Calculated properties

At the hybrid DFT (HSE06) level, RbAgSe$_4$ (space group No. 19) shows a calculated band gap of 1.95 eV. When it is measured, the band gap is 1.58 eV (optical diffuse reflectance).
At the HSE06 with spin–orbit coupling level, the ZnSe$_{0.9375}$S$_{0.0625}$–ZnTe$_{0.125}$Se$_{0.875}$ heterointerface grown on GaAs(001) shows a conduction band lineup (second layer measured from the first layer) of 0.010 eV, a valence band lineup (first layer measured from the second layer) of -0.279 eV, a calculated E$_g$(first layer) of 2.340 eV and a calculated E$_g$(second layer) of 2.072 eV.
At the HSE06+BSE level, rhombohedral S (2 GPa) shows a lowest direct exciton binding energy of 0.483 eV and a refractive index at 589 nm including excitonic effects of 2.681. In experiments on S (Fddd) at ambient pressure, the refractive index is 2.038 (native sulphur).
According to DFT (r2SCAN), the (10$\bar{1}$2) surface of 6H hexagonal perovskite Ba$_3$Cr$_2$MoO$_9$ has an E$_{surf}$ of 1.23 J m⁻².
According to hybrid DFT (HSE06), In$_6$SbO$_{12}$ (space group No. 148) has a calculated band gap of 0.00 eV.
At the DFT (r2SCAN) level, BaGa5Si3 (space group P21/m) shows a ΔE$_f$ of -0.24 eV atom⁻¹.
According to hybrid DFT (HSE06), the (11$\bar{2}$0) surface of Mg$_3$Au$_2$Ag$_2$ (space group No. 166) (9.2 Å thick film) has a calculated band gap of 0.00 eV.
At the DFT (r2SCAN) level, HfFe$_4$Ga (space group No. 216) shows an imaginary part of the interband dielectric function at 3 eV of 15 and an imaginary part of the interband dielectric function at 5 eV of 9.2.